Calculated properties

- tetragonal Al3 Mg1 Pt4 Sr2 [P-4m2, #115]: r²SCAN width of the photon-energy range with hyperbolic dispersion 0.00 eV, mean imaginary part of the interband dielectric function from 800 to 2500 nm 39
- monoclinic As1 La6 Se3 Sn2 [C2/m, #12]: r2SCAN+rVV10 Fermi-level density of states g(EF) in the presence of SOC 0.27 per eV per atom
- BeP2N4 [R-3]: r²SCAN position of the strongest infrared absorption band 862 cm^-1, highest infrared intensity among the vibrational modes 1788 km/mol, ΣI_IR 9908 km/mol, highest polar LO phonon frequency 1244 cm^-1
- cubic Cs2 F6 Lu1 Rb1 [Fm-3m, #225]: r2SCAN shifted to the HSE06 gap static index of refraction (electronic only) 1.45, electronic dielectric constant 2.11, index of refraction at 589 nm 1.46, V-number 100, optical absorption edge at 1 μm⁻¹ (direct transitions only) 8.47 eV, calculated optical absorption onset relative to Eg 0.35 eV
- coesite (SiO2) [C2/c]: r²SCAN energy spacing of the two uppermost valence bands 0.04 eV
- tetragonal P1 Pd5 Sc1 [P4/mmm, #123]: r²SCAN Vzz(Sc) -0.02 ×10²¹ V/m², Vzz(P) 1.29 ×10²¹ V/m², quadrupole asymmetry parameter for phosphorus 0.00
- orthorhombic C14H18N3OP [Cmc2_1, #36]: r2SCAN+rVV10 electron effective mass 1.40 mₑ
- C2H6ClNO4S2 [P21/c]: r2SCAN+rVV10 energy spacing of the two uppermost valence bands 0.00 eV
- hexagonal Nb1 Rh6 Sc1 [P-6m2, #187]: r²SCAN 450 nm reflectance 64 %, 550 nm reflectance 64 %, 633 nm reflectance 59 %, 650 nm reflectance 58 %
- orthorhombic beryllium aluminate [Pmma, #51]: r²SCAN average volume per atom 8.2 A^3/atom; vs experiment: BeAl2O4 (Pnma): volume = 8.12 Å³/atom (298 K, diffraction)
- rhombohedral F8 I2 Pb5 [R3m, #160], CB electrons: r2SCAN + spin-orbit coupling S (900 K, doping 1e+18 cm⁻³) -707 μV K⁻¹, S (900 K, doping 1e+19 cm⁻³) -509 μV K⁻¹, S (900 K, doping 1e+20 cm⁻³) -310 μV K⁻¹, S (900 K, doping 1e+21 cm⁻³) -111 μV K⁻¹
- amorphous Zr0.8Ti0.2O1.45N0.36 on 4H-SiC: r²SCAN (remark: a learned potential made the glass) density of the insulating layer 5.052 g/cm3, ε∞ of the gate dielectric 5.293